DFT results

thallium copper bromide (Tl2Cu3Br8) (C2/m) was studied in r2SCAN+U+rVV10, where its mean atomic volume equals 27 Å^3/atom.
titanium tantalum germanide (TiTaGe) (P4/nmm) was studied in r2SCAN+SOC, where its mean atomic volume equals 16 Å^3/atom.
ZrTa3Si4Te4 (I4mm) was studied in rVV10, where its mean atomic volume equals 22 Å^3/atom.
Cu2GeO3 (Cc) was studied in PBEsol, where its mean atomic volume equals 12 Å^3/atom.
strontium zinc rhodium oxide (Sr2ZnRhO6) (R-3) was studied in r2SCAN, where its mean atomic volume equals 12 Å^3/atom.
Ag2Zn2AlGaS6 (P1) was studied in PET-OMAD-S+D3(BJ) (machine-learned potential), where its mean atomic volume equals 20 Å^3/atom.
Within r2SCAN+rVV10, Sn2OF2 (C2/m) is found to have a mean atomic volume of 18 Å^3/atom. When Sn2OF2 (C2/m) is measured, the volume is 18.87 Å³/atom (diffraction).
Ag3CuBr8 (R-3m) was studied in revTPSS, where its mean atomic volume equals 25 Å^3/atom.